compound & symmetry & case & functional & result & experiment \\
\hline
RbS$_2$Y & #166 & - & PBEsol & lowest zone-centre optic mode frequency (negative when imaginary) 77.97 cm-1; coefficient of linear expansion at 300 K averaged over the three principal axes 14.39 ppm/K; linear thermal expansivity normal to the c-axis at 300 K 11.91 ppm/K; linear thermal expansion coefficient parallel to the c axis at 300 K 19.34 ppm/K; average Grüneisen parameter at 300 K 1.362; heat capacity at constant pressure (300 K) 95.60 J/(mol K) & - \\
TlBiS2 & R-3m & at 2 GPa & PET-OMAD-S (machine-learned potential) & lowest zone-centre optic mode frequency (negative when imaginary) 48.47 cm-1; coefficient of linear expansion at 300 K averaged over the three principal axes 17.86 ppm/K; average Grüneisen parameter at 300 K 1.703; heat capacity at constant pressure (300 K) 98.64 J/(mol K); entropy at 298.15 K 174.04 J/(mol K) & - \\
nickeline (NiAs) & P63/mmc & - & PBEsol & entropy at 298.15 K 66.64 J/(mol K) & standard entropy 45.4 J/(mol K) (298.15 K) \\
cubic O$_3$SrV & - & double counting: following, kelvin: 600 & PBEsol+DMFT at 600 K & share of the density of states projected onto magnetic ions at the poorer gap edge in dynamical mean-field theory (0 if there is no gap or a wide band sets it) 0.0 %; electronic heat capacity coefficient by DMFT 7.5 mJ/(mol K²) & O3SrV (Pm-3m): Sommerfeld coefficient 8.2 mJ/(mol K²) (from about 0.5 to 20 K, by heat-pulse calorimetry, on a polycrystal) \\